{"formula": "cubic Ag2ZrTeO6", "sg": "Fm-3m, #225", "xc": "r²SCAN", "average electron effective mass [m_e]": 0.35}
{"formula": "orthorhombic V2Pt3", "sg": "Immm, #71", "case": "+3% biaxial strain in the (100) plane", "xc": "OFR2", "D(E) averaged from about 0.2 eV below to about 0.2 eV above EF [states/eV per atom]": 0.843}
{"formula": "tetragonal TiFeZn", "sg": "I4mm, #107", "xc": "r²SCAN", "Curie transition temperature [K]": 935, "TMF [K]": 1250, "TCW [K]": 1250, "magnon bandwidth W [meV]": 434}
{"formula": "tetragonal SrBe2N2", "sg": "I4/mcm, #140", "xc": "r²SCAN", "Fröhlich coupling constant α for electrons": 1.33, "stabilisation energy of the electron polaron [meV]": 86, "electron polaron mass [m_e]": 0.55, "hole Fröhlich parameter αh": 3.90, "hole polaron binding energy [meV]": 247, "polaron-renormalized hole effective mass [m_e]": 8.5}
{"formula": "hexagonal tungsten disulfide", "sg": "P-6m2, #187", "case": "Cl substituting for S, site 2h at 1/3 2/3 0.08, in the growth that favours it most", "xc": "r²SCAN+rVV10 with HSE06 band edges", "formation energy at the VBM for charge state +1 [eV]": 0.45, "formation energy at the VBM for charge state 0 [eV]": 1.60, "formation energy at the VBM for charge state -1 [eV]": 3.18}
{"formula": "orthorhombic SrPtAl", "sg": "Pnma, #62", "xc": "r²SCAN", "density of electronic states at εF [per eV per atom]": 0.48}
{"formula": "RbTlPuSe3", "sg": "P21/m", "xc": "r²SCAN+rVV10", "E_hull [meV per atom]": 31, "E_coh per atom [eV atom⁻¹]": 3.81, "density [g cm⁻³]": 6.74, "ΔEf with SOC [eV atom⁻¹]": -1.305}
{"formula": "trigonal NaLi2RhH6", "sg": "P-3m1, #164", "xc": "HSE06", "calculated smallest direct band-gap energy Eg,dir [eV]": 4.70, "calculated fundamental gap including spin–orbit effects [eV]": 3.85}
{"formula": "tetragonal Ni5Ga4Al", "sg": "P4/mmm, #123", "xc": "r²SCAN", "elastic tensor component C11 [GPa]": 206, "elastic tensor component C12 [GPa]": 164, "elastic tensor component C13 [GPa]": 163, "elastic tensor component C33 [GPa]": 209, "elastic tensor component C44 [GPa]": 105, "elastic tensor component C66 [GPa]": 107}
{"formula": "orthorhombic Zr2AgN", "sg": "Cmcm, #63", "xc": "r²SCAN", "Zr 4d partial density of states at the Fermi level per eV per Zr atom": 0.51, "Ag 4d partial density of states at the Fermi level per eV per Ag atom": 0.042, "N 2p partial density of states at the Fermi level per eV per N atom": 0.061}
{"formula": "GePo3O8", "sg": "Ia-3", "xc": "HSE06", "remark": "without LO-TO splitting", "highest Γ-point phonon frequency [cm⁻¹]": 773}
{"formula": "cubic HgCd7Te8", "sg": "F-43m, #216", "case": "Li substituting for Hg, in the growth that favours it most", "xc": "r²SCAN+rVV10 with HSE06 band edges", "formation energy at the VBM for charge state +1 [eV]": 1.27, "formation energy at the VBM for charge state 0 [eV]": 0.82, "formation energy at the VBM for charge state -1 [eV]": 0.88}
{"formula": "orthorhombic Gd3NiSi2", "sg": "Pnma, #62", "xc": "r²SCAN", "magnetic polarization J [T]": 1.93, "DOS spin polarization at EF [%]": 49, "observed": "net moment = 3.6 μB/atom (by magnetisation measurements, on an annealed sample)"}
{"formula": "tetragonal CrMn2GaN", "sg": "P4/mmm, #123", "xc": "r²SCAN", "elastic tensor component C11 [GPa]": 237, "elastic tensor component C12 [GPa]": 76.4, "elastic tensor component C13 [GPa]": 51.1, "elastic tensor component C33 [GPa]": 265, "elastic tensor component C44 [GPa]": 60.1, "elastic tensor component C66 [GPa]": 66.2}
{"formula": "orthorhombic PrIn2Cl5", "sg": "Pnma, #62", "xc": "r²SCAN+rVV10", "remark": "without LO-TO splitting", "highest Γ-point phonon frequency [cm⁻¹]": 247}
{"formula": "ferroelectric orthorhombic ZrO2 (100)/tetragonal WSi2 (001) stack", "xc": "r²SCAN+rVV10", "remark": "carriers leaked into the film; an idealized interface; this method failed its lab check", "clamped-ion interfacial 1/C [m²/F]": -1.8, "interface contribution to EOT (frozen ions) [angstrom]": -0.6}
{"formula": "fcc Al (111)/cubic ErNiSb (110) stack, fit 2", "xc": "r²SCAN+rVV10", "minimum interfacial distance [angstrom]": 2.30, "interface dipole potential step ΔV [eV]": 0.487}
{"formula": "tetragonal NbZn6Sn", "sg": "P4/mmm, #123", "case": "on the lattice of NbPd6Sn", "xc": "r²SCAN", "average nearest-neighbor distance ⟨dNN⟩ [angstrom]": 2.757, "average distance from the Zn site to its 12 nearest neighbors [angstrom]": 2.809}
{"formula": "tetragonal Hf2Ge", "sg": "I4/mcm, #140", "xc": "PBEsol", "average energy of a set of vacancies [eV]": 3.26}
{"formula": "cubic Mg6In2N", "sg": "Fm-3m, #225", "xc": "r²SCAN", "one-dimensional rms displacement of Mg atoms at 298 K [angstrom]": 0.108, "one-dimensional rms displacement of In atoms at 298 K [angstrom]": 0.103, "one-dimensional rms displacement of N atoms at 298 K [angstrom]": 0.092}
{"formula": "rhombohedral MgLa2CoO6", "sg": "R-3, #148", "case": "Ir substituting for Co, 1 in 4", "xc": "r²SCAN", "a [angstrom]": 5.516, "cell parameter along the c axis [angstrom]": 13.26, "average nearest-neighbor distance at the 6-coordinate dopant site [angstrom]": 1.939, "per-atom volume change ΔV/V0 [%]": 1.871}
{"formula": "monoclinic Zn2CrTa2O8", "sg": "C2/c, #15", "xc": "r²SCAN+U", "Cr-site μ_spin magnitude (incl. SOC) [μB]": 3.08}
{"formula": "NSe2", "sg": "P1", "xc": "r²SCAN+rVV10", "density-of-states mass of conduction electrons [m_e]": 1.8, "conduction-band effective DOS at 300 K [cm⁻³]": 5.9e+19, "energy offset of the second conduction band from the first [eV]": 0.20, "effective mass of holes [m_e]": 0.82, "m*_DOS,h [m_e]": 1.2, "effective density of states at the valence band edge at 300 K [cm⁻³]": 3.2e+19}
{"formula": "hexagonal aluminum iodate", "sg": "P6_3, #173", "xc": "r²SCAN", "E_hull [meV per atom]": 0.0, "E_coh per atom [eV atom⁻¹]": 3.40, "density [g cm⁻³]": 4.95, "ΔEf with SOC [eV atom⁻¹]": -0.849}
{"formula": "Si2ON2", "sg": "Cmc21", "case": "B on N's site, in the growth that favours it most", "xc": "r²SCAN with HSE06 band edges", "remark": "further charges may be stable", "formation energy at the VBM for charge state +2 [eV]": 2.41, "formation energy at the VBM for charge state +1 [eV]": 3.00, "formation energy at the VBM for charge state 0 [eV]": 3.65, "formation energy at the VBM for charge state -1 [eV]": 6.80, "formation energy at the VBM for charge state -2 [eV]": 11.99}
{"formula": "tetragonal manganese tungstate", "sg": "I4_1md, #109", "xc": "r²SCAN+U", "highest magnetic moment on any atom [μB]": 4.07, "magnetic polarization J [T]": 0.00, "FM stabilisation energy against the most favourable competing order [meV per magnetic atom]": -11.7, "observed": "MnWO4 (P2/c): ordered moment = 4.42 μB (for Mn)"}
{"formula": "ζ-FeZn13", "xc": "r²SCAN", "bare conduction-electron plasma energy Ep [eV]": 4.99, "lowest principal unscreened plasma frequency [eV]": 4.60, "lowest plasmon frequency [eV]": 12.74, "negative of the ratio of the real to the imaginary part of the permittivity at 633 nm": 0.12, "solar-weighted absorptance of an optically thick sample [%]": 32, "fraction of daylight transmitted by a 10-nm-thick film [%]": 10}
{"formula": "tetragonal La2PtAu3Ga4", "sg": "P-4m2, #115", "xc": "r²SCAN", "bare conduction-electron plasma energy Ep [eV]": 4.38, "lowest principal unscreened plasma frequency [eV]": 2.39, "lowest plasmon frequency [eV]": 12.71, "negative of the ratio of the real to the imaginary part of the permittivity at 633 nm": 0.32, "solar-weighted absorptance of an optically thick sample [%]": 37, "fraction of daylight transmitted by a 10-nm-thick film [%]": 30}
{"formula": "hexagonal CeUH2Cl4", "sg": "P-6m2, #187", "xc": "r²SCAN+rVV10", "Ce-site μ_spin magnitude (incl. SOC) [μB]": 0.92, "U-site μ_spin magnitude (incl. SOC) [μB]": 2.17}
{"formula": "SnGeCO6", "sg": "P312", "xc": "optB88-vdW", "calculated Eg^dir [eV]": 0.751}
{"formula": "rhombohedral HgPb3S3Se", "sg": "R3m, #160", "xc": "r²SCAN", "volume per atom [Å^3/atom]": 26}
{"formula": "perovskite NdScO3 (101)/tetragonal BaZrN2 (001) stack", "xc": "r²SCAN+rVV10", "interfacial work of separation [J/m²]": 2.46, "minimum interfacial distance [angstrom]": 2.16, "interface dipole potential step ΔV [eV]": 1.24}